Computed values

When monoclinic Na<sub>2</sub>AuGaF<sub>6</sub> [C2/m, No. 12] is calculated with HSE06, the volume is 15 Å³ per atom.
When Ba2PbV6O18 [C222] is calculated with HSE06, the volume is 16 Å³ per atom.
We ran PBEsol on rhombohedral Cd<sub>3</sub>S<sub>2</sub>Se [R3m, No. 160] and found that its volume is 26 Å³ per atom.
We ran HSE06+D3 on AlO(OH) [Pmn21] and found that its volume is 7 Å³ per atom. Experiment gives it a volume of 7.05 Å³/atom (diffraction).
We ran HISS on Ti2MnFePt4 [Cmmm] and found that its volume is 15 Å³ per atom.
We ran rev-vdW-DF2 on cubic cesium hexaiodostannate [Fm-3m, No. 225] and found that its volume is 44 Å³ per atom. As measured, Cs2SnI6 (Fm-3m) has a volume of 43.67 Å³/atom (293 K, diffraction).
We ran r2SCAN on YbGa4 [I4/mmm] and found that its volume is 19 Å³ per atom. As measured, YbGa4 (I4/mmm) has a volume of 20.07 Å³/atom (diffraction).
When orthorhombic La<sub>2</sub>NiAs [Pnma, No. 62] is calculated with r2SCAN, the volume is 25 Å³ per atom.